compound; symmetry; theory; mean atomic volume [Å³/atom]; experiment
InGa3Al3As7; R3m; HSE03+SOC; 24; -
Cs2Cd3Te4; Ibam; r2SCAN-L; 39; volume = 37.08 Å³/atom (diffraction)
Cu3InTiSe4; P2_1/m; r²SCAN; 23; -
ZrTiGa; P4/nmm; r²SCAN; 19; -